When Li$_{3}$BO$_{3}$ (P2$_{1}$/c) (T = 600 K) is calculated with r2SCAN, the lattice thermal conductivity is 3.8 W m⁻¹ K⁻¹, the κ$_{lat}$ without phonon-isotope scattering is 3.9 W m⁻¹ K⁻¹, the lattice thermal conductivity κ$_{L}$ for 100 nm grains is 3.4 W m⁻¹ K⁻¹, the phonon thermal diffusivity D$_{ph}$ is 0.92 mm²/s, the isochoric heat capacity Cv is 4.14 MJ/(m³ K) and the heat-capacity-weighted phonon–phonon linewidth in per cent of frequency is 6.1.

When the (20$\bar{1}$) Ce$_{3}$Si$_{2}$S$_{8}$Br surface (C2/c) (terminated by S over S, S and S) is calculated with r2SCAN, the magnetization integrated within the sphere around each topmost Ce atom is 1.00 μB.

When PdYBa$_{2}$O$_{6}$ (Fm$\bar{3}$m) is calculated with r2SCAN, the number of electrons in occupied 5p states per Ba atom is 5.9, the Ba 5p-band center vs. E$_{F}$ (occupied states) is -10.67 eV, the number of electrons in occupied 4d states per Y atom is 1.4, the Y 4d-band center vs. E$_{F}$ (occupied states) is -2.57 eV, the number of electrons in occupied 4d states per Pd atom is 7.6 and the Pd 4d-band center vs. E$_{F}$ (occupied states) is -4.27 eV.

We ran r2SCAN on RuK$_{4}$O$_{5}$ (C2) and found that its antiferromagnetic transition temperature is 5.8 K, its mean-field ordering temperature is 11 K, its asymptotic Curie temperature is -15 K, its energy width of the spin-wave spectrum is 4.2 meV and its maximum magnon velocity v$_{max}$ is 2.9 km s⁻¹.

When GaY$_{4}$N$_{3}$ (P6$_{3}$/mmc) is calculated with r2SCAN, the number of electrons in occupied 4d states per Y atom is 1.6, the Y 4d-band center vs. E$_{F}$ (occupied states) is -2.93 eV, the number of electrons in occupied 4s states per Ga atom is 1.3, the Ga 4s-band center vs. E$_{F}$ (occupied states) is -5.49 eV, the number of electrons in occupied 4p states per Ga atom is 2.2 and the Ga 4p-band center vs. E$_{F}$ (occupied states) is -1.29 eV.

We ran AK13 on Ag$_{15}$P$_{4}$S$_{16}$Cl$_{3}$ (I$\bar{4}$3d) (under biaxial strain of -1.5% in the (110) plane) and found that its calculated minimum direct band gap is 2.672 eV.

We ran r2SCAN on Ir$_{2}$BaP$_{2}$ (I4/mmm) and found that its product of resistivity and electron mean free path along the c direction is 15.83 10⁻¹⁶ Ω m².

When RbGdSe$_{2}$O$_{8}$ (C2/m) is calculated with r2SCAN, the convex hull distance ΔE$_{hull}$ is 0.0 meV/atom, the cohesive energy is 4.37 eV per atom and the density ρ is 3.91 g/cc.

We ran r2SCAN on K3Li2ZnF8 (C2/m) and found that its calculated E$_{g}$ is 0.52 eV.

When Co5O8 (F-43m) is calculated with r2SCAN, the mean atomic volume is 9.7 Å^3/atom.

When TaRhSr$_{4}$O$_{8}$ (Cmmm) is calculated with r2SCAN, the highest polar LO phonon frequency is 783 cm^-1.

We ran r2SCAN on MnCoRh6 (P4/mmm) and found that its zz component of the Mn electric-field-gradient tensor in its principal axis system is -0.38 ×10²¹ V/m², its η$_{Q}$(Mn) is 0.00, its modulus of the manganese nuclear quadrupole coupling e²Qq/h is 3.07 MHz, its highest ν$_{NQR}$(Mn) is 0.920 MHz, its zz component of the Co electric-field-gradient tensor in its principal axis system is 0.95 ×10²¹ V/m² and its η$_{Q}$(Co) is 0.00.

When ordered BaSe$_{0.25}$S$_{0.75}$ (P2/m) is calculated with r2SCAN+rVV10 (remark: without LO-TO splitting), the maximum zone-center phonon frequency (no LO-TO splitting) is 242 cm^-1.

When NbMg$_{2}$LaN$_{4}$ (Pmn2$_{1}$) (T = 600 K) is calculated with r2SCAN, the phonon frequency below which 50% of the heat is carried for a grain size of 100 nm is 64 cm^-1 and the phonon frequency below which 90% of the heat is carried for a grain size of 100 nm is 285 cm^-1.

When ZnRuY (Imma) is calculated with r2SCAN, the saturation magnetization is 0.11 T and the spin polarization at E$_{F}$ is -10 %.

We ran r2SCAN+rVV10 on Fm-3m Al(111) on Fd-3m Si(111) and found that its shortest nearest-neighbour distance across the interface is 2.50 Å and its interfacial dipole energy is -0.576 eV.

We ran HSE06 on ZrAlBa$_{2}$S$_{5}$ (Cmc2$_{1}$) and found that its largest sphere-integrated Zr moment magnitude is 0.17 μB.

We ran BEEF-vdW on Zr$_{2}$MoSe$_{3}$Te$_{3}$ (Cm) (remark: not the ground state) and found that its magnetization M is 0.24 μB per atom.

When InAs (P$\bar{6}$m2) is calculated with PBEsol, the mean atomic volume is 21.8 Å^3/atom. Measurements on InAs (F-43m) find a volume of 27.79 Å³/atom (diffraction).

When Sb$_{Sn}$ (site 3 of 3) in Sn$_{5}$Te$_{7}$ (P$\bar{3}$m1) (doped with 5% antimony) is calculated with HSE06, the density of states within about 0.4 eV of the Fermi energy is 0.443 states/eV per atom.

We ran r2SCAN + spin-orbit coupling on SrTl$_{2}$SiO$_{4}$ (Pmn2$_{1}$) and found that its SOC-corrected r2SCAN band gap is 1.30 eV.

When the W$_{Hf}$–Al$_{Hf}$ complex in ordered Hf$_{0.5}$Zr$_{0.5}$O$_{2}$ (Pc) (atomically ordered alloy) is calculated with PBE0 (remark: some electrons of Al_Hf–W_Hf(-4) may be the host's own; Al_Hf–W_Hf(-4) may not be converged; some electrons of Al_Hf–W_Hf(-5) may be the host's own; Al_Hf–W_Hf(-5) may not be converged), the ε(4-/5-) − E$_{v}$ is 5.67 eV.

We ran rev-vdW-DF2 on Y2Ag (I4/mcm) (remark: doubtful: it includes the strain energy of another functional's geometry) and found that its ΔE$_{f}$ is -0.15 eV per atom.

We ran r2SCAN on Ag$_{2}$Ba$_{2}$F$_{7}$ (C2/m) and found that its mean atomic volume is 17.1 Å^3/atom.